Within PBE, CdTe (I4/mmm) is found to have a V/N of 45 Å³ per atom. When CdTe (F-43m) is measured, the volume is 34.01 Å³/atom (diffraction).
tetragonal SrTiO₃ (I4/mcm) was studied in PBEsol, where its V/N equals 12 Å³ per atom. As measured, SrTiO3 (I4/mcm) has a volume of 11.84 Å³/atom (diffraction).
NbAlB₄ (P6/mmm) was studied in r2SCAN, where its V/N equals 9 Å³ per atom.
Within r2SCAN, Li3CuNbO5 (P-1) is found to have a V/N of 9 Å³ per atom.
Within SevenNet-l3i5 (machine-learned potential), CsCl-type RuAl (under uniaxial strain of -0.8% in the [110] direction) is found to have a V/N of 14 Å³ per atom. Measurements on unstrained RuAl (Pm-3m) find a volume of 13.39 Å³/atom (diffraction).
Within rev-vdW-DF2, Li₂ZnF₄ (I4̄2m) is found to have a V/N of 13 Å³ per atom.
ordered In₀.₇₅Ga₀.₂₅N (P4̄m2) was studied in PET-OMAD-S (machine-learned potential), where its V/N equals 14 Å³ per atom.
Within r2SCAN, Ag₄MoO₄ (F4̄3m) is found to have a V/N of 20 Å³ per atom.
RbMg₄Bi₂Te (P4/mmm) was studied in r²SCAN+rVV10, where its V/N equals 32 Å³ per atom.
SnWO₄ (P2/c) was studied in HSE06, where its V/N equals 16 Å³ per atom. Experiment gives SnWO4 (Pnna) a volume of 13.65 Å³/atom (diffraction).
Within r²SCAN+rVV10, eta-Cu₂In (P6₃/mmc) is found to have a V/N of 15 Å³ per atom.
LiMgCo₂P₂ (P3̄m1) was studied in PBE, where its V/N equals 13 Å³ per atom.
Within r²SCAN+U, Mn₁₆O₃₁ (Cm) is found to have a V/N of 10 Å³ per atom.
B₂AsSb (R3m) (under uniaxial strain of +0.75% in the [0001] direction) was studied in MACE-MPA-0 (machine-learned potential), where its V/N equals 16 Å³ per atom.
rock-salt LaS (Fm-3m) was studied in LDA, where its V/N equals 24 Å³ per atom. Measurements on it find a volume of 25.08 Å³/atom (diffraction).
Within r²SCAN+rVV10, Li2Mg5Ge2Te8 (P-3m1) is found to have a V/N of 26 Å³ per atom.
Within r2SCAN, LaRuSi (P4/nmm) is found to have a V/N of 22 Å³ per atom. In experiments on it, the volume is 20.92 Å³/atom (diffraction).
Within r2SCAN, CaLaH₅ (R3̄m) is found to have a V/N of 12 Å³ per atom.
Within EAM (force field), Ti₂PtAl (P3m1) (remark: doubtful: it relaxed to a cell whose proportions differ from the given one's by over 8%) is found to have a V/N of 17 Å³ per atom.
Within r2SCAN, BaPd₂SnAs (I4/mmm) is found to have a V/N of 23 Å³ per atom.
Within LDA, Nb is found to have a V/N of 17 Å³ per atom. Measurements on it find a volume of 18.07 Å³/atom (diffraction).
Ag₆PdCl₈ (Fm3̄m) was studied in r2SCAN, where its V/N equals 22 Å³ per atom.
Within r2SCAN, scheelite-type NaCeMo₂O₈ (I4̄) is found to have a V/N of 14 Å³ per atom.
L12 MgAg₃ ((001)-plane biaxial strain: -1.6%) was studied in PET-OMat-S (machine-learned potential), where its V/N equals 18 Å³ per atom. Measurements on unstrained MgAg3 (Pm-3m) find a volume of 17.34 Å³/atom (diffraction).